When CrMn3S4 in I222 is calculated with r²SCAN+rVV10, the heat of formation is -0.96 eV atom⁻¹.
When AlCdCl5 in I-4 is calculated with HSEsol, the computed smallest direct gap is 4.63 eV, the mass density is 3.06 g/cm³ and the energy relative to the most stable decomposition products is 67 meV/atom.
When Bi3Sc2K3 in Pmmn is calculated with HSE06, the computed energy band gap is 0.98 eV.
We ran r²SCAN+rVV10 on Cs2WCl6 in I4/mmm and found that its mass density is 4.17 g/cm³, its energy relative to the most stable decomposition products is -55 meV/atom and its cohesive energy Ec is 3.76 eV atom⁻¹.
When FeLiO2 in Fd-3m is calculated with r²SCAN+U, the energy relative to the most stable decomposition products is 28 meV/atom.
When MgCdSe2 in P-4m2 is calculated with PBEsol, the min. optical phonon freq. at Γ (imag. as negative) is 55.64 cm⁻¹, the orientation-averaged phonon thermal conductivity at room temperature is 6.641 W/(m K), the lattice thermal conductivity perpendicular to the c axis at room temperature is 6.978 W/(m K), the c-axis lattice thermal conductivity at room temperature is 5.969 W/(m K) and the isotopically pure lattice thermal conductivity κ_pure at room temperature, averaged over x, y and z is 6.829 W/(m K).
We ran r²SCAN on ZrGa5 in Cmmm and found that its net magnetization is 0.00 μB/atom.
When SrReO3N in P41 is calculated with HSE06, the net magnetization is 0.00 μB/atom.
When NbUCsO6 in P2_1/c is calculated with r²SCAN, the computed energy band gap is 2.67 eV.
We ran r²SCAN on IrRuMgSb in P4/nmm and found that its mass density is 11.75 g/cm³, its cohesive energy Ec is 4.67 eV atom⁻¹ and its density of states at the Fermi energy is 0.38 per eV per atom.
When SnMn3Ca3Ge2 in P4/nmm is calculated with PBE, the mass density is 4.56 g/cm³, the energy relative to the most stable decomposition products is 84 meV/atom, the cohesive energy Ec is 3.48 eV atom⁻¹ and the density of states at the Fermi energy is 0.11 per eV per atom.
When a free-standing 2D crystal of GaInTe2 in Pm (2-layer stack) is calculated with PBE+D3(BJ), the mean distance to the closest neighbouring atom is 2.648 Å, the out-of-plane distance between the outermost atoms is 13.85 Å and the average interlayer distance d is 8.505 Å.
When Os2TbSiC in Cmcm is calculated with PET-OMat, quasi-harmonic to first order, on a structure that the potential relaxed and DFT didn't, the average linear thermal expansion coefficient at room temperature (machine-learning potential) is 6.7 ppm/°C, the MLIP-predicted coefficient of thermal expansion αa at room temperature is 9.0 ppm/°C and the b-axis CTE at room temperature (ML potential) is 0.8 ppm/°C.
We ran HSEsol on BiBaNa in P-62m and found that its heat of formation is -0.93 eV atom⁻¹.
When alpha-Ga2O3(0001) (film thickness 9.0 Å) is calculated with PBEsol, the computed energy band gap is 2.91 eV. Experimentally, bulk Ga2O3 (α, corundum, R-3c) has a band gap of 5.1 eV.
We ran r²SCAN+rVV10 on Tl3PTeSe2 in Cm and found that its heat of formation is -0.29 eV atom⁻¹.
When β-NaN3 is calculated with GW (G₀W₀@PBE), the computed energy band gap is 7.52 eV.
When YB6 in Pm-3m is calculated with r²SCAN, the a-axis lattice constant is 4.090 Å. Experiment gives YB6 (Pm-3m) a = 4.102 Å (CaB6 type, polycrystal, prepared by borothermal method).
We ran r²SCAN+rVV10 on SrSn2As2 in P63mc and found that its net magnetization is 0.00 μB/atom.
When LiNa3Te2 in Pn-3m is calculated with PBEsol, the volume per atom is 29.8 Å3/atom.
When VNaCl3 in Cmcm is calculated with r²SCAN+U, the mass density is 2.39 g/cm³ and the energy relative to the most stable decomposition products is 116 meV/atom.
When rock-salt PbSe in Fm-3m is calculated with HSE06@PBE, the computed energy band gap is 0.64 eV. Measurements on it find a band gap of 0.27 eV (powder, diffuse reflectance).
When MoW2Si6 in C222 is calculated with WC (remark: doubtful: it includes the strain energy of another functional's geometry), the heat of formation is -0.41 eV atom⁻¹.
When AlN (+2% equibiaxial strain in (0001)) is calculated with PBEsol, the strain along the (0001) plane normal is -1.308 %.
When wurtzite MgS in P63mc is calculated with LDA, the computed Eg^dir is 3.349 eV.
When PdMgNaH6 in F-43m is calculated with r²SCAN, the contribution of hydrogen s orbitals to the density of states at the Fermi level is 0.117 per eV per atom of any kind.
We ran r²SCAN+rVV10 on CaGeN2 in I-42d and found that its net magnetization is 0.00 μB/atom.
When Na2KB3O6 in P2_1/c is calculated with r²SCAN, of the electrons alone, at long wavelengths, the index of refraction (n) is 1.529 and the birefringence magnitude is 0.105.
When AlBP2 in P-4m2 is calculated with PBEsol (remark: without LO-TO splitting), the maximum zone-center phonon frequency (no LO-TO splitting) is 666 cm⁻¹.
When LuPb2SbO6 in Fm-3m is calculated with r²SCAN, the heat of formation is -2.02 eV atom⁻¹.
We ran PBEsol+DMFT at 600 K on CsCrF3 in P3121 (double counting: following, kelvin: 600) and found that its magnetic-ion share of the DMFT DOS at the gap edge where that share is smaller (0 if gapless or if a wide band sets the gap) is 92 %.
When Be2Rh2Eu in I4/mmm is calculated with r²SCAN, the mass density is 7.72 g/cm³, the cohesive energy Ec is 4.65 eV atom⁻¹ and the density of states at the Fermi energy is 0.97 per eV per atom.